Calculated properties

Compound & Symmetry & Case & Theory & Remark & Result & observed \\
\hline
C2H2N2O & No. 62 & pressure: 1 GPa & G0W0+BSE & - & E_b (lowest direct exciton) 3.179 eV; lowest bright exciton energy 6.257 eV; real part of the complex refractive index at 589 nm with excitonic effects 1.605 & - \\
Mg4Pd5Sb4 & No. 160 & - & r2SCAN & - & reflectivity for light of wavelength 450 nm 35 %; reflectivity for light of wavelength 550 nm 18 %; reflectivity for light of wavelength 633 nm 31 %; reflectivity for light of wavelength 650 nm 42 % & - \\
TlLa7Cl12 & No. 148 & - & r²SCAN+rVV10 & - & net magnetization 0.10 μ_B/atom & - \\
monoclinic hafnium oxide & - & substitutional Sn impurity at the Hf site adjacent to a vacancy on the Hf sublattice (Sn_Hf–V_Hf) & HSE06 & Sn_Hf–v_Hf(-4) may not be converged; Sn_Hf–v_Hf can rearrange into a lower defect & metastable transition level (3−/4−) above E_v 1.99 eV; metastable transition level (3−/4−) below E_c 3.70 eV; metastable transition level (4−/5−) above E_v 5.20 eV; metastable transition level (4−/5−) below E_c 0.48 eV & - \\
Cs2K2HgSb2 & R-3m & - & r2SCAN & - & lowest q = 0 optical phonon frequency ν_opt (minus sign if imaginary) 19.57 cm^-1 & - \\
2H-aluminum nitride & - & substitutional S impurity at the N site adjacent to a N self-interstitial (S_N–N_i) & HSE06 & S_N–N_i(+4) has rearranged away from the named sites; S_N–N_i(+4) may not be converged; the host may rearrange around S_N–N_i(+2) & transition level (4+/2+) above E_v 0.66 eV; transition level (4+/2+) below E_c 4.93 eV & - \\
Bi2P4O13 & C2/c & O vacancy, site 8f at 0.11 0.49 0.39 & r²SCAN with HSE06 band edges & - & 0–0 transition energy for hole capture starting from charge state -1 4.94 eV; Franck–Condon relaxation energy on hole trapping by the -1 charge state 1.15 eV; average phonon energy ⟨ħω⟩ for hole trapping at a defect of charge -1 69 meV; classical hole capture barrier (q = -1) 3.10 eV; photoluminescence peak energy for radiative recombination of a valence-band hole with the defect in charge state -1 3.79 eV; PL band width W(300 K) for hole capture by the -1 state 0.71 eV & - \\
Yb4Rh7As6 & Im-3m & - & r2SCAN & - & Im ε_inter at ħω = 0.5 eV 67; Im ε_inter at ħω = 0.75 eV 37; Im ε_inter at ħω = 1 eV 32; Im ε_inter at ħω = 1.25 eV 30; Im ε_inter at ħω = 1.5 eV 25; Im ε_inter at ħω = 2 eV 17 & - \\
Au5Ge2Bi2 & No. 12 & - & r2SCAN & - & V/N 23.8 A^3/atom & - \\
Zr3O3N2 & Cm & F on O's site, site 2a at 0.9 0 0.55 & r²SCAN with HSE06 band edges & further charges may be stable & donor level (+/0) above E_v 3.84 eV; donor ionization energy (+/0) 0.04 eV & - \\
Ru2Co2NiAl5 & No. 38 & - & PBEsol & - & V/N 12.2 A^3/atom & - \\
MgH2(110)/BaSnO3(110), coincidence cell 2 & - & - & r²SCAN+rVV10 & - & ideal work of separation 1.71 J m-2; shortest interfacial contact distance 1.78 Å; interfacial dipole energy 0.0599 eV & - \\
LaAlWO6 & No. 149 & - & mBEEF & doubtful & hole effective mass m_h* harmonically averaged over directions 1.656 m0 & - \\
SrCaSn(PO4)2 & No. 11 & - & r2SCAN & - & bandgap (r2SCAN, SOC not included) 4.84 eV & - \\
PdAg4Au4 & No. 139 & - & r2SCAN & - & EFG V_zz (Pd) -1.67 ×10²¹ V/m²; asymmetry parameter of the electric field gradient at Pd 0.00; absolute value of the nuclear quadrupole coupling constant of palladium 26.6 MHz; Pd NQR frequency ν_NQR (highest line) 7.98 MHz; EFG V_zz (Ag) -0.74 ×10²¹ V/m²; asymmetry parameter of the electric field gradient at Ag 0.68 & - \\
AgRuO3 & No. 47 & - & r2SCAN & - & Im ε_inter at ħω = 0.5 eV 6.1; Im ε_inter at ħω = 0.75 eV 9.1; Im ε_inter at ħω = 1 eV 21; Im ε_inter at ħω = 1.25 eV 23; Im ε_inter at ħω = 1.5 eV 16; Im ε_inter at ħω = 2 eV 6.8 & - \\
AuAlSe2 & No. 11 & - & r²SCAN+rVV10 & - & D(E_F) with spin-orbit interaction 0.06 per eV per atom & - \\
Fe2AlB2 MAB phase & - & - & PBEsol & - & resistivity ρ_a at T = 300 K 28 μΩ·cm; electrical resistivity along the b axis at 300 K 47 μΩ·cm; c-axis resistivity at 300 K 26 μΩ·cm & resistivity 230 μΩ cm (polycrystal, 295 K) \\
CsFeF6 & No. 166 & keeping the CsOsF6 lattice & PBEsol & - & lowest q = 0 optical phonon frequency ν_opt (minus sign if imaginary) 18.62 cm^-1 & - \\
zinc blende gallium arsenide & No. 216 & - & HSE06 & - & stiffness matrix element C33 117 GPa; stiffness matrix element C44 60.2 GPa; stiffness matrix element C66 60.2 GPa & C44 59.4 GPa (zinc blende) \\
La3Ag2Au4 & No. 12 & - & r2SCAN & - & Bader partial charge averaged over La sites 1.61 e; Bader partial charge averaged over Ag sites -0.45 e; Bader partial charge averaged over Au sites -0.98 e & - \\
Na2TiF6 & P-31m & - & PBEsol & - & ε_s 6.7 & - \\
Ba4Zr3O10 & No. 139 & neutral vacancy on the Zr sublattice (V_Zr), 4e site (0, 0, 0.14), under Zr-rich conditions & r2SCAN & - & change in net magnetisation 0.0 μB & - \\
ordered Al2Ge0.5Si0.5Te & No. 121 & - & HSE06+D3 & - & enthalpy of formation -0.16 eV atom⁻¹ & - \\